DFT results

trigonal LiI (lithium iodide) (P-3m1, trigonal), -1% [1-100] uniaxial strain by vdW-DF2 (remark: without LO-TO splitting) -> highest phonon wavenumber at q = 0 (without LO–TO splitting) 280 1/cm; vs measured: LiI (Fm-3m): highest zone-centre phonon 144 cm⁻¹ (film, far-infrared transmission)
monoclinic Cu2CdSnSe2S2 (C2, monoclinic) by r²SCAN (remark: without LO-TO splitting) -> highest phonon wavenumber at q = 0 (without LO–TO splitting) 325 1/cm
rhombohedral SnPbAs2 (R3m, rhombohedral) by rVV10 (remark: without LO-TO splitting) -> highest phonon wavenumber at q = 0 (without LO–TO splitting) 145 1/cm
cubic Ti3Cu (Pm-3m, cubic) by GGA-PBEsol (remark: without LO-TO splitting) -> highest phonon wavenumber at q = 0 (without LO–TO splitting) 275 1/cm
triclinic LuWO4Cl (P-1, triclinic) by r²SCAN (remark: without LO-TO splitting) -> highest phonon wavenumber at q = 0 (without LO–TO splitting) 1000 1/cm
orthorhombic ordered Ba0.25Ca0.75Se (Cmmm, orthorhombic) by MACE-MPA-0 (machine-learned potential) (remark: without LO-TO splitting) -> highest phonon wavenumber at q = 0 (without LO–TO splitting) 217 1/cm
Pt3Al (Pm-3m), -2.25% uniaxial strain along [111] by MACE-MPA-0 (machine-learned potential) (remark: without LO-TO splitting) -> highest phonon wavenumber at q = 0 (without LO–TO splitting) 208 1/cm
monoclinic HfB2O5 (P2_1/c, monoclinic) by r²SCAN (remark: without LO-TO splitting) -> highest phonon wavenumber at q = 0 (without LO–TO splitting) 1153 1/cm